compound; symmetry; case; method; remark; result; experimental value
Mo6Co7; No. 166; pressurized to 4.5 GPa; GGA-PBEsol; -; volume 12.1 Å³/atom; Mo6Co7 (R-3m) at ambient pressure: volume 12.90 Å³/atom (diffraction)
ordered Mg0.5Cd0.5O; No. 122; -; r²SCAN shifted to the HSE06 gap; -; "refractive index at long wavelengths 1.89; electronic permittivity 3.57; refractive index at 589 nm 1.98; birefringence at long wavelengths 0.013; birefringence at 589 nm 0.003; onset of direct absorption at 1 per μm 2.69 eV"; -
Gd4SiS3; No. 139; (100) surface; r²SCAN; -; work function 2.78 eV; -
NaMgSb; No. 129; -; HSE12; -; calculated smallest direct gap 1.935 eV; -
CuCd2GaSe4; Pmn21; -; M11; -; calculated band gap 5.94 eV; -
MgLaCu2P2; No. 164; -; vdW-DF-C09; -; formation energy -0.72 eV/atom; -
BaSc3Ru2Ge; No. 139; -; r²SCAN; -; volume 22.8 Å³/atom; -
GdTa0.625Nb0.375O4; No. 15; substitutionally disordered alloy; HSE; -; calculated band gap 5.35 eV; -
ordered Ta0.0625Nb0.9375; No. 65; -; r²SCAN; -; bulk modulus 177 GPa; -
HfV3O8; No. 47; In on the vanadium site (site 1 of 3), 1 in every 9 substituted; r²SCAN+rVV10; doubtful: it includes the strain energy of another functional's geometry; substitution energy 2.86 eV; -
Rh4PdPt4; No. 139; -; r²SCAN; -; "resistivity times mean free path along worst axis 6.74 ×10⁻¹⁶ Ω m²; spin polarisation of current 22 %"; -
Fe5Co4Si; No. 65; -; r²SCAN; -; formation energy -0.26 eV/atom; -
SrPdZrTe3; No. 11; -; r²SCAN+rVV10; -; "permittivity at 633 nm (ε1) 13; permittivity at 633 nm (ε2) 10"; -
CaAl4S7; No. 31; Al-site vacancy, 4b site (0.25, 0.84, 0.73), under growth conditions most favorable to the defect; r²SCAN with HSE06 band edges; -; formation energy with Fermi level at valence band top (charge -3) 9.21 eV; -
melt-quenched amorphous Hf29.1La5.1O65.8; -; -; r²SCAN+rVV10; a learned potential made the glass; "Cahill-Pohl minimum thermal conductivity at 300 K 0.88 W/(m K); Cahill-Pohl minimum thermal conductivity at high temperature 0.97 W/(m K); longitudinal speed of sound 4.64 km/s; transverse speed of sound 2.46 km/s"; -
HfTiAs; I4/mmm; 1 + 1 superlattice; GGA-PBEsol; -; volume 17.5 Å³/atom; -
Ba4Y2Cu6NiO15; No. 38; -; r²SCAN; -; "largest atomic moment 1.26 μB; magnetisation 0.00 T; size of the spin polarisation at Fermi level 0.00 %; lead of parallel spins over the best other order -96 meV per magnetic atom"; -
Te; No. 166; -; r²SCAN+rVV10; -; formation energy 0.07 eV/atom; Te (amorphous): formation enthalpy 2.7 kcal/mol (298 K, amorphous precipitate)
Ca2Zn4AlGa3; C222; -; PET-OMat-S (machine-learned potential); -; "shear modulus (Hill average) 21.10 GPa; Young's modulus (Hill average) 56.02 GPa; Poisson's ratio (Hill average) 0.327; longitudinal speed of sound in a polycrystal 4.090 km/s; transverse speed of sound in a polycrystal 2.072 km/s; elastic Debye temperature 256.8 K"; -
Cd4TeSe3; P-43m; holes; HSE06+SOC; -; "highest power factor over relaxation time (300 K) 6.2 ×10¹⁰ W/(m K² s); highest power factor over relaxation time (600 K) 19 ×10¹⁰ W/(m K² s); highest power factor over relaxation time (900 K) 38 ×10¹⁰ W/(m K² s)"; -
Ba4IrSe; No. 12; -; r²SCAN+rVV10; -; "absorption of a small sphere in water (400 to 700 nm) 18 μm²/μm³; absorption of a small sphere in water (700 to 1350 nm) 14 μm²/μm³"; -
Rb2LuGaBr5Cl; P1; -; r²SCAN; -; "mean electronic relative permittivity 3.278; long-wavelength refractive index (mean over directions) 1.810"; -
NaSr4LaTi4V2N12; P4mm; double counting: fixed, bands: pbesol, kelvin: 600; PBEsol+DMFT at 600 K with a fixed double counting, paramagnetic; -; "paramagnet's gap by DMFT 0.0 eV; mass enhancement by DMFT 1.28; electronic heat capacity coefficient γ by DMFT, per formula unit 21.2 mJ/(mol K²); paramagnet's largest lasting local moment along one axis by DMFT 0.34 μB; largest instantaneous local moment along one axis by DMFT 1.68 μB"; -
AgCuAl2Te4; I-42m; Al vacancy, in the growth that favours it most; r²SCAN+rVV10 with HSE06 band edges; further charges may be stable; formation energy with Fermi level in mid gap 0.86 eV; -
Y2NbIr4Si3; P-4m2; -; r²SCAN; -; "mean Bader charge (Y) 1.81 e; mean Bader charge (Nb) 1.23 e; mean Bader charge (Ir) -1.80 e; mean Bader charge (Si) 0.78 e"; -
TlNpSe2F; P21/m; -; r²SCAN+rVV10 shifted to the HSE06 gap; -; "calculated onset above band gap 0.19 eV; onset of direct absorption at 10 per μm 2.65 eV; direct absorption at 589 nm 0.00 per μm; efficiency of an ideal solar cell 0.5 μm thick by direct absorption 16.3 %"; -
In15SnO24; No. 148; -; r²SCAN; -; "nearest neighbours (Sn–O) 2.10 Å; nearest neighbours (In–O) 2.13 Å"; -
BiMnVO5; No. 2; (100) surface, terminated by BiO over O, from the bulk band edges; r²SCAN+U; -; surface ionization energy 5.04 eV; -
ScBi3Sb2Se9; No. 156; -; MACE-MPA-0+D3(BJ) (machine-learned potential); -; volume 26.8 Å³/atom; -
ordered CdS0.2Se0.8; No. 82; (100) surface, 9.5 Å slab; HISS; -; surface electron affinity 4.45 eV; -
MnFe4B2P; I4/mcm; -; r²SCAN; metallic, and in good metals electrons carry most of the heat; "bulk over shear modulus 1.59; longitudinal sound speed 7.09 km/s; transverse sound speed 4.15 km/s; mean sound speed 4.60 km/s; Debye temperature 641 K; minimum lattice thermal conductivity 1.9 W/(m K)"; -
KCrF6; No. 148; -; r²SCAN+U; -; site moments (Cr) 0.87 μB; -